Simulation summary

formula & space group & system & functional & remark & result & experiment \\
\hline
MgSnBi2 & I-42d & - & r2SCAN+rVV10 & - & field gradient Vzz (Mg) 0.18 ×10²¹ V/m²; field gradient's asymmetry (Mg) 0.00; quadrupole coupling size (Mg) 0.863 MHz; highest NQR line (Mg) 0.259 MHz; field gradient Vzz (Sn) 1.02 ×10²¹ V/m²; field gradient's asymmetry (Sn) 0.00 & - \\
monoclinic LiPa$_5$S$_8$ & No. 5 & - & DFT (r2SCAN) & - & nearest neighbours (Li–S) 2.65 Å; nearest neighbours (Pa–S) 2.74 Å & - \\
tetragonal Lu$_3$Mg$_2$GaHf$_2$O$_{12}$ & No. 142 & - & a hybrid's calculation of manganese's light (HSE06 ΔSCF on r2SCAN+U's structure, scaled to measurement) & - & energy of Mn²⁺'s emission 2.08 eV & - \\
tetragonal Ag$_2$HgGeS$_4$ & No. 121 & - & DFT (r2SCAN) & - & binding energy of a hydrogen-like donor 8.5 meV; orbital radius of a hydrogen-like donor 61.0 Å; static permittivity that screens a point charge 13.9 & - \\
tetragonal Ca$_3$Al$_2$O$_6$ & No. 139 & - & rigid-ion Morse (force field) & - & lowest optical phonon at the zone centre (negative if imaginary) 112.2 cm⁻¹ & - \\
tetragonal ordered Ga$_{0.8}$Al$_{0.2}$N & No. 82 & - & DFT-PBEsol & without LO-TO splitting & top optical phonon 696 cm-1 & - \\
A15 Nb$_3$Ir & - & - & PBEsol with spin–orbit coupling & - & plasma energy 3.8 eV; root mean square Fermi speed 0.33 ×10⁶ m/s; coupling weighted logarithmic mean phonon energy 18 meV; coupling weighted root mean square phonon energy 20 meV; lambda times mean square phonon energy 310 meV²; phonon energy below which half of lambda lies 18 meV & - \\
tetragonal Mg$_2$CoH$_5$ & No. 107 & - & DFT (r2SCAN) & - & distance to the next valence band 2.36 eV & - \\
monoclinic Nb$_2$O$_5$ & No. 12 & +3% [001] uniaxial strain & DFT (r2SCAN) & - & lowest optical phonon at the zone centre (negative if imaginary) 86.71 cm⁻¹; mean electronic relative permittivity 3.917; long-wavelength refractive index (mean over directions) 1.979 & unstrained Nb2O5 (B, C2/c): refractive index 2.64 (at 632.8 nm) \\
orthorhombic Hf$_5$B$_6$ & No. 65 & - & DFT (r2SCAN) & - & volume 12.1 Å³/atom & - \\
orthorhombic TaRu & No. 65 & - & DFT (r2SCAN) & - & resistivity times mean free path along worst axis 8.10 ×10⁻¹⁶ Ω m² & - \\
hexagonal PF$_5$ & No. 194 & - & r2SCAN+rVV10 & - & electron mass (in the ab plane) 0.68 m_e; electron mass (along c) 0.69 m_e & - \\
monoclinic SrCuAl & No. 12 & - & DFT (r2SCAN) & - & elastic constant (C46) 8.3 GPa & - \\
monoclinic Ba$_3$CrTi$_2$O$_9$ & No. 12 & - & r2SCAN+U & - & Neel temperature 24 K; mean field temperature 41 K; Curie Weiss temperature -36 K; magnon bandwidth 11 meV; fastest magnon speed 7.1 km/s; slowest magnon speed 1.5 km/s & - \\
rhombohedral MgRh$_2$SnO$_6$ & No. 146 & 300 K & DFT (r2SCAN) & - & lattice thermal conductivity (a) 25 W/(m K); lattice thermal conductivity (b) 25 W/(m K); lattice thermal conductivity (c) 28 W/(m K) & - \\
orthorhombic Bi$_2$SiO$_5$ & No. 36 & - & DFT (r2SCAN) & - & density 7.82 g/cm³; energy above competing phases 11 meV/atom; cohesive energy 4.89 eV/atom & - \\